DFT results

We ran r2SCAN meta-GGA on Mo11Si5 [I422] (no spin) and found that its mean atomic volume is 15 Å³ per atom.
When orthorhombic Bi4Se3O4 [Amm2] (-3.6% biaxial strain in the (010) plane) is calculated with HSE06 hybrid DFT, the mean atomic volume is 19 Å³ per atom.
When hexagonal Hf4InSnN2 [P-6m2] is calculated with r2SCAN meta-GGA, the mean atomic volume is 17 Å³ per atom.
We ran DFT (PBEsol) on orthorhombic ordered ZnSn0.5Ge0.5As2 [Fmm2] and found that its mean atomic volume is 24 Å³ per atom.
When rhombohedral Ga2SnPbSe2 [R3m] is calculated with rVV10 (remark: doubtful: the cells may differ in a second way, such as a distortion that only some of them made, so their differences needn't come from the stated change), the mean atomic volume is 28 Å³ per atom.
When tetragonal In2S2Te [I41md] is calculated with DFT (PBEsol), the mean atomic volume is 31 Å³ per atom.
When orthorhombic Y2Ir2Li [Immm] is calculated with PET-OMat-S (machine-learned potential), the mean atomic volume is 20 Å³ per atom.
When Be3Mn4Si3O12S [P-43n] is calculated with vdW-DF3-opt2, the mean atomic volume is 12 Å³ per atom. When Be3Mn4Si3O12S (P-43n) is measured, the volume is 12.14 Å³/atom (diffraction).
We ran r2SCAN meta-GGA on hexagonal TiMn2AlC2 [P63/mmc] and found that its mean atomic volume is 11 Å³ per atom.
When monoclinic PdRhRu12 [P2/m] is calculated with SG4, the mean atomic volume is 13 Å³ per atom.
We ran DFT (PBEsol) on AuSn [P-6m2] and found that its mean atomic volume is 24 Å³ per atom. In the lab, AuSn (P63/mmc) shows a volume of 22.35 Å³/atom (diffraction).
We ran r2SCAN+rVV10 on monoclinic Ca2CuN2 [C2/m] and found that its mean atomic volume is 15 Å³ per atom.